{"compound": "LiCuSb", "space_group": "P4/nmm", "method": "r²SCAN, from the optical spectrum", "plasma energy of the free electrons [eV]": 5.44}
{"compound": "AlB3N4", "space_group": "P-43m", "method": "GW (G0W0@PBE)", "calculated band gap [eV]": 5.1}
{"compound": "cesium bromide (CsBr)", "space_group": "Pm-3m", "system": "with the lattice vectors of CsCl", "method": "GW (G0W0@PBE)", "calculated smallest direct gap [eV]": 6.604, "measured": "unstrained CsBr (CsCl type, Pm-3m): band gap 7.3 eV (mostly low-temperature values)"}
{"compound": "InAl2P2As", "space_group": "I-4m2", "method": "PBE+D3", "formation energy [eV per atom]": -0.5}
{"compound": "NiAs-type SnPt", "space_group": "P6_3/mmc", "method": "DFT-PBEsol", "elastic constant C13 [GPa]": 95.97, "elastic constant C33 [GPa]": 306.6, "elastic constant C44 [GPa]": 64.51, "Poisson's ratio (Hill average)": 0.354, "longitudinal speed of sound in a polycrystal [km/s]": 4.027, "transverse speed of sound in a polycrystal [km/s]": 1.915}
{"compound": "GaZnSc2", "space_group": "Amm2", "method": "DFT-r2SCAN", "density [g/cm³]": 4.84, "energy above competing phases [meV/atom]": 41, "cohesive energy [eV/atom]": 3.61, "states at Fermi level [per eV per atom]": 0.66}
{"compound": "magnesium orthogermanate (Mg2GeO4)", "space_group": "Imma", "method": "DFT-r2SCAN", "mean electron effective mass [electron masses]": 0.35}
{"compound": "ScNiIr", "space_group": "Imma", "method": "DFT-r2SCAN", "density [g/cm³]": 10.98, "energy above competing phases [meV/atom]": 20, "cohesive energy [eV/atom]": 6.00, "states at Fermi level [per eV per atom]": 0.88}
{"compound": "B2 ruthenium aluminide", "system": "uniaxial strain ε = +0.8% along [110]", "method": "DFT-PBEsol", "resistivity at 300 K [μΩ cm]": 7, "measured": "unstrained RuAl (Pm-3m): resistivity 14.3 μΩ cm (polycrystal, 300 K, van der Pauw)"}
{"compound": "YTaO4", "space_group": "I41/amd", "method": "DFT-PBE", "lowest optical phonon at the zone centre (negative if imaginary) [cm⁻¹]": 80.73}
{"compound": "CdHgP4", "space_group": "Pc", "method": "DD-RSH-CAM with spin-orbit coupling", "calculated excess of the least direct gap over the band gap by DD-RSH-CAM [eV]": 0.30}
{"compound": "Sn3PtBa", "space_group": "I4mm", "method": "r²SCAN+rVV10", "formation energy [eV per atom]": -0.8}
{"compound": "Li5CrBr8", "space_group": "Cmmm", "method": "DFT-r2SCAN", "density [g/cm³]": 3.73, "energy above competing phases [meV/atom]": 5, "cohesive energy [eV/atom]": 3.12}
{"compound": "Pt2PdCl6", "space_group": "C2/m", "method": "r²SCAN+rVV10", "density [g/cm³]": 5.79, "cohesive energy [eV/atom]": 3.31}
{"compound": "Fe2Rb3Br2Cl7", "space_group": "Cm", "method": "r²SCAN+U+rVV10", "net magnetic moment [μB per atom]": 0.0}
{"compound": "ScTiB2C", "space_group": "R3m", "method": "DFT-r2SCAN", "volume [Å³ per atom]": 10}
{"compound": "MnNaSb", "space_group": "P4/nmm", "method": "r²SCAN+rVV10", "volume [Å³ per atom]": 24}
{"compound": "beryllium fluoride (BeF2)", "space_group": "P6/m", "method": "r²SCAN+rVV10", "remark": "without LO-TO splitting", "highest zone-center phonon frequency [cm⁻¹]": 981}
{"compound": "RuCdBr6", "space_group": "C2", "method": "r²SCAN+rVV10", "energy above competing phases [meV/atom]": 8}
{"compound": "beta-sodium azide", "method": "SevenNet-l3i5+D3(BJ) (machine-learned potential)", "remark": "without LO-TO splitting", "highest zone-center phonon frequency [cm⁻¹]": 2211}
{"compound": "Fe2CaGe2", "space_group": "I4/mmm", "method": "DFT-r2SCAN", "largest atomic moment [μB]": 2.71, "magnetisation [T]": 0.00, "size of the spin polarisation at Fermi level [%]": 0.0, "lead of parallel spins over the best other order [meV per magnetic atom]": 0.0}
{"compound": "BaRhGa", "space_group": "P4/nmm", "method": "DFT-r2SCAN", "density [g/cm³]": 6.27, "energy above competing phases [meV/atom]": -23, "cohesive energy [eV/atom]": 4.09, "states at Fermi level [per eV per atom]": 0.17}
{"compound": "RuRhO4", "space_group": "Cmmm", "method": "DFT-r2SCAN", "density [g/cm³]": 7.13, "energy above competing phases [meV/atom]": -10, "cohesive energy [eV/atom]": 4.96, "states at Fermi level [per eV per atom]": 0.21}
{"compound": "NbOF3", "space_group": "I-4", "method": "r²SCAN+rVV10", "calculated least direct gap [eV]": 4.52}
{"compound": "CuCa2", "space_group": "Pnma", "method": "r²SCAN+rVV10", "share of sunlight that a flat surface absorbs [%]": 26, "plasmonic quality −ε1/ε2 at 633 nm": 1.71, "reflectance at 633 nm [%]": 75, "transmittance of daylight through a film 10 nm thick [%]": 57, "contrast of the reflectance between polarisations at 633 nm [points]": 4, "mean ε2 of the transitions between bands from 800 to 2500 nm": 32.2}
{"compound": "diuranium pentoxide (U2O5)", "space_group": "C2/m", "method": "r²SCAN+U", "net magnetic moment [μB per atom]": 0.0}
{"compound": "Li2ICl", "space_group": "P4/mmm", "method": "DFT-PBEsol", "shear modulus (Hill average) [GPa]": 16.81, "Young's modulus (Hill average) [GPa]": 41.59, "highest zone-centre vibration of the computed cell [cm⁻¹]": 333.0, "Poisson's ratio (Hill average)": 0.237, "longitudinal speed of sound in a polycrystal [km/s]": 3.790, "transverse speed of sound in a polycrystal [km/s]": 2.225}
{"compound": "GaIn3Te4", "space_group": "P-1", "system": "(010) surface plane, 7.0 Å slab", "method": "DFT-r2SCAN", "density of states within about 0.2 eV of the Fermi level [states/eV per atom]": 0.334}
{"compound": "BaN3Cl", "space_group": "P2_1/m", "method": "G0W0@r²SCAN, before the exciton", "calculated band gap by G0W0, before the exciton [eV]": 7.02}
{"compound": "Cs2Sn2O3", "space_group": "Pm-3m", "method": "r²SCAN+rVV10", "hole mass in the heaviest direction [mₑ]": 0.65, "holes' distance to the next band at their edge [eV]": 0.61, "electrons' least distance to the next band, among the states near their edge [eV]": 0.00, "holes' least distance to the next band, among the states near their edge [eV]": 0.52, "distance from the electrons' edge to the other spin's [eV]": 0.00, "distance from the holes' edge to the other spin's [eV]": 0.00}
{"compound": "Sn2Ni3S2", "space_group": "I2_13", "method": "DFT-r2SCAN", "density [g/cm³]": 6.70, "energy above competing phases [meV/atom]": 27, "cohesive energy [eV/atom]": 4.13, "states at Fermi level [per eV per atom]": 0.42, "measured": "Sn2Ni3S2 (rhombohedral, R-3m): density 6.97 g/cm³ (calculated from X-ray cell)"}
{"compound": "Al2O3: α-Al2O3 with 1 O and 1 H added, in charge state −1, structure cdbc1c", "method": "DFT-r2SCAN", "energy from the start [eV]": -1.47}